First-principles data

compound & space group & case & functional & result & experiment \\
\hline
B1 barium sulfide (BaS) & - & - & DFT (PBEsol) & linear CTE α_avg (300 K) 12.91 ppm/°C; Grüneisen constant γ at 300 K 1.438; isobaric heat capacity Cp at T = 300 K 48.88 J/(mol K); S at 298.15 K 78.98 J/(mol K) & linear thermal expansion coefficient 12 10⁻⁶/K (cubic, 298 to 1273 K), heat capacity 49.4 J/(mol K) (298.15 K, evaluated compilation), standard entropy 18.7 cal/(mol K) (298.15 K, low-temperature calorimetry) \\
silver (Ag) & - & - & DFT (PBEsol) & linear CTE α_avg (300 K) 16.49 ppm/°C; Grüneisen constant γ at 300 K 2.444; isobaric heat capacity Cp at T = 300 K 25.30 J/(mol K); S at 298.15 K 41.16 J/(mol K) & linear thermal expansion coefficient 19 10⁻⁶/K (298 K), Grüneisen parameter 2.4 (fcc, 298 K, from expansion, compressibility and heat capacity), heat capacity 25.2 J/(mol K) (fcc, 293 K), standard entropy 42.55 J/(mol K) (native silver, 298 K) \\
LiVPO4 & P4122, #91 & - & a learned potential, quasi-harmonic to first order, at constant pressure, on a structure that the potential relaxed and DFT didn't & constant-pressure heat capacity at 300 K from a machine-learning potential 116.2 J/(mol K) & - \\
rhombohedral aluminum carbide (Al4C3) & - & at 5 GPa & DFT (PBEsol) & lowest zone-center optical phonon frequency (negative if imaginary) 166.9 cm-1; linear CTE α_avg (300 K) 4.922 ppm/°C; basal-plane linear expansion coefficient α⊥ at 300 K 4.460 ppm/°C; CTE ∥ c at 300 K 5.847 ppm/°C; Grüneisen constant γ at 300 K 1.130; isobaric heat capacity Cp at T = 300 K 114.10 J/(mol K) & Al4C3 (R-3m) at ambient pressure: heat capacity 116.1 J/(mol K) (298.15 K) \\
In3BN4 & P-43m, #215 & - & PET-OMAD-S (machine-learned potential) & linear CTE α_avg (300 K) 4.619 ppm/°C; Grüneisen constant γ at 300 K 0.988; isobaric heat capacity Cp at T = 300 K 143.52 J/(mol K); S at 298.15 K 144.56 J/(mol K) & - \\
Nb5Sb2Te2 & C2/m, #12 & - & PBEsol, quasi-harmonic to first order, at constant pressure, with the electrons' part, if any & heat capacity at constant pressure at 300 K by PBEsol 217.8 J/(mol K) & - \\
Hf2MoRe3 & Amm2, #38 & - & PET-MAD, harmonic (on a structure that the potential relaxed and DFT didn't) & MLIP ratio of the top to the bottom of the first phonon gap (1 if gapless) 1; vibrational zero-point energy calculated with a machine learning force field 24.0 meV per atom; S_vib (298 K, MLIP) 233.4 J/(mol K); harmonic heat capacity at 298 K by a learned potential 144.6 J/(mol K) & - \\
B2 RhY & Pm-3m & - & DFT (PBEsol) & linear CTE α_avg (300 K) 9.479 ppm/°C; Grüneisen constant γ at 300 K 1.652; isobaric heat capacity Cp at T = 300 K 49.52 J/(mol K); S at 298.15 K 78.04 J/(mol K) & - \\
γ-MoC & P-6m2 & - & DFT (PBEsol) & lowest zone-center optical phonon frequency (negative if imaginary) 545.9 cm-1; linear CTE α_avg (300 K) 3.743 ppm/°C; basal-plane linear expansion coefficient α⊥ at 300 K 3.880 ppm/°C; CTE ∥ c at 300 K 3.468 ppm/°C; Grüneisen constant γ at 300 K 1.473; isobaric heat capacity Cp at T = 300 K 34.82 J/(mol K) & MoC (hexagonal): linear thermal expansion coefficient 5.76 10⁻⁶/K; MoC (phase not stated): linear thermal expansion coefficient 5.95 10⁻⁶/K (273 to 1073 K), linear thermal expansion coefficient 5.7 10⁻⁶/K (293 to 1273 K), heat capacity 30.88 J/(mol K) (298.15 K) \\
rocksalt lead telluride (PbTe) & Fm-3m, #225 & - & DFT (PBEsol) & linear CTE α_avg (300 K) 18.65 ppm/°C; Grüneisen constant γ at 300 K 2.078; isobaric heat capacity Cp at T = 300 K 51.10 J/(mol K); S at 298.15 K 109.08 J/(mol K) & linear thermal expansion coefficient 19.8 10⁻⁶/K (cubic, 300 K), Grüneisen parameter 2.03 (rocksalt, temperature-independent value, diffraction), heat capacity 50.7 J/(mol K) (NaCl type, 300 K), standard entropy 110 J/(mol K) (298.15 K, evaluated compilation) \\
lead chloride (PbCl2) & Fm-3m, #225 & - & DFT (PBEsol) & lowest zone-center optical phonon frequency (negative if imaginary) 78.29 cm-1; linear CTE α_avg (300 K) 31.49 ppm/°C; Grüneisen constant γ at 300 K 2.817; isobaric heat capacity Cp at T = 300 K 78.63 J/(mol K); S at 298.15 K 136.14 J/(mol K) & PbCl2 (Pnma): linear thermal expansion coefficient 31 10⁻⁶/K (293 to 393 K), heat capacity 18.42 cal/(mol K) (298 K), standard entropy 136 J/(mol K) (298.15 K) \\
KInTe2 & I4/mcm & - & DFT (PBEsol) & lowest zone-center optical phonon frequency (negative if imaginary) 46.62 cm-1; linear CTE α_avg (300 K) 27.54 ppm/°C; basal-plane linear expansion coefficient α⊥ at 300 K 32.28 ppm/°C; CTE ∥ c at 300 K 18.07 ppm/°C; Grüneisen constant γ at 300 K 1.285; isobaric heat capacity Cp at T = 300 K 100.80 J/(mol K) & - \\